Computed values

ordered Hf0.75Zr0.25O2 (P-1), electron carriers / r²SCAN + SOC / highest power factor over relaxation time (300 K): 7.8 ×10¹⁰ W/(m K² s) / highest power factor over relaxation time (600 K): 18 ×10¹⁰ W/(m K² s) / highest power factor over relaxation time (900 K): 27 ×10¹⁰ W/(m K² s)
Li4MnV3O8 (C2/m) / r²SCAN+U / electron density of states mass: 6.7 m_e / effective density of conduction states at 300 K: 4.4e+20 per cm³ / distance to the next conduction band of its spin: 0.44 eV / distance to the conduction bottom of the other spin: 0.16 eV / hole mass: 3.8 m_e / hole density of states mass: 3.2 m_e
ilmenite-type TlSbO3 (R-3), holes / HSE06 + SOC / Seebeck coefficient at 600 K (doping 1e+18 per cm³): 547 μV/K / Seebeck coefficient at 600 K (doping 1e+19 per cm³): 350 μV/K / Seebeck coefficient at 600 K (doping 1e+20 per cm³): 169 μV/K / Seebeck coefficient at 600 K (doping 1e+21 per cm³): 73 μV/K
RbCsSe3 (Cmc2_1) / r²SCAN+rVV10 / shear modulus: 9.1 GPa / Young's modulus: 23.2 GPa / Poisson ratio: 0.27 / density: 4.33 g/cm³ / hydrostatic bulk modulus: 16.7 GPa / universal anisotropy index: 0.21
W2ZnCaO8 (I-4) / GGA-PBEsol / formation energy: -2.25 eV per atom
PbBaF6 (R-3) / GGA-PBEsol / bulk modulus: 36 GPa
zinc-blende AlSb(100)/cubic SrTiO3(100) heterostructure / r²SCAN+rVV10 with HSE06 band edges / valence offset (film less substrate): 3.22 eV / conduction offset (film less substrate): 1.44 eV
HfVS4 (P-6m2) / r²SCAN+rVV10 (remark: doubtful: it includes the strain energy of another functional's geometry) / formation energy: -1.30 eV per atom
Al3Dy, (111)-oriented film, about 7 Å thick, with Sc for the outermost Dy / GGA-PBEsol (remark: doubtful) / net magnetic moment: 0.40 μB per atom
Ba3CaGe2 (Ibam) / HSE06 + SOC / undoped Seebeck coefficient (a, 300 K): -214 μV/K / undoped Seebeck coefficient (a, 600 K): -103 μV/K / undoped Seebeck coefficient (a, 900 K): -62 μV/K / undoped Seebeck coefficient (b, 600 K): 21 μV/K
VCu3Te3S (R3m), Mo_{V} center, in the growth that favours it most / r²SCAN with HSE06 band edges (remark: further charges may be stable) / formation energy with Fermi level at valence band top (charge +1): 0.18 eV / formation energy with Fermi level at valence band top (charge 0): 0.74 eV
YbIn2O(BO3)2 (C2) / r²SCAN / site moments (Yb): 0.42 μB
FePd2Pt5 (I4/mmm), at 1.5 GPa / LDA / density of states within about 0.2 eV of the Fermi level: 1.131 states/eV per atom / spin polarisation near the Fermi level: -11.84 % / largest spin moment on one atom: 3.130 μB
TiAl2Br8 (Pnnm) / r²SCAN+U+rVV10 / mean on site force constant (Al): 207 N/m / mean on site force constant (Ti): 106 N/m / mean on site force constant (Br): 84 N/m
PdDy2BaO5 (P4/mbm), Va_{Ba} center / r²SCAN with HSE06 band edges (remark: further charges may be stable) / zero phonon line (electron capture at charge -1): 3.04 eV / relaxation energy (electron capture at charge -1): 0.68 eV / mean phonon energy (electron capture at charge -1): 65 meV / lower bound on the Huang Rhys factor (electron capture at charge -1): 10.4 / classical barrier to nonradiative capture (electron capture at charge -1): 2.06 eV / emission peak if radiative (electron capture at charge -1): 2.36 eV
Ni6Sc2C (P4/mmm) / r²SCAN / states at the Fermi level per eV per atom of its element (Sc 3d): 0.19 / states at the Fermi level per eV per atom of its element (Ni 3d): 0.63 / states at the Fermi level per eV per atom of its element (C 2p): 0.69
AgRbS3 (C2/c), (001) surface, 14.0 Å film / GGA-PBEsol / surface electron affinity: 3.28 eV
GaCaGe (P6_3/mmc) / r²SCAN / volume: 22.1 Å³ per atom [experiment: volume = 22.31 Å³/atom (diffraction)]
NbWC (P-3m1) / optB86b-vdW / volume: 13.2 Å³ per atom
W3Al (Cmmm) / r²SCAN / mean interband ε2 from 800 to 2500 nm: 29
CuAl(Te0.75Se0.25)2 (I-42d), randomly substituted solid solution / HSE / theoretical band gap: 2.00 eV
MoAlO3 (P6_3/mmc) / r²SCAN+U / shear modulus: 88 GPa / Young's modulus: 232 GPa
monoclinic NiNaO2 / r²SCAN (remark: the magnetic order is undecided) / largest atomic moment: 0.83 μB / magnetisation: 0.30 T / lead of parallel spins over the best other order: 0.0 meV per magnetic atom [experiment: ordered moment = 1 μB (monoclinic Jahn-Teller distorted layered structure, powder, for Ni, neutron diffraction)]
Sc4Ga2O, (100) film, about 8 Å thick (on the ordered crystal's own axes), with Al for the outermost Sc / HISS / density of states within about 0.2 eV of the Fermi level: 0.480 states/eV per atom
Pt4Si (P4/nmm) / r²SCAN / states at Fermi level with spin-orbit coupling: 0.43 per eV per atom / cohesive energy with spin-orbit coupling: 5.50 eV/atom
AlWCa2 (Pmma) / r²SCAN / formation energy: -0.08 eV per atom
β-GaCo, +2.25% shear strain between [001] and [110] / r²SCAN / lowest optical phonon at the zone centre (negative if imaginary): 231.2 cm⁻¹
Hf3ZrCN3 (Amm2) / PET-OMAD-S (machine-learned potential) / bulk modulus: 250 GPa
Ba3TeO6 (P2_1/c) / r²SCAN / shear modulus: 34 GPa / Young's modulus: 91 GPa
Ga4RuSr (Pmma) / r²SCAN / colour CIELAB (L*): 77 / colour CIELAB (a*): -4 / colour CIELAB (b*): 0.00 / colour CIELAB (C*): 4
RbAuThS3 (Cmcm) / r²SCAN + SOC / r2SCAN gap with the coupling: 2.51 eV
Ag3PSe4 (Pmn21) / r²SCAN shifted to the HSE06 gap / refractive index at long wavelengths: 2.78 / electronic permittivity: 7.74 / refractive index at 589 nm: 3.20 / birefringence at long wavelengths: 0.031 / birefringence at 589 nm: 0.220 / onset of direct absorption at 1 per μm: 1.72 eV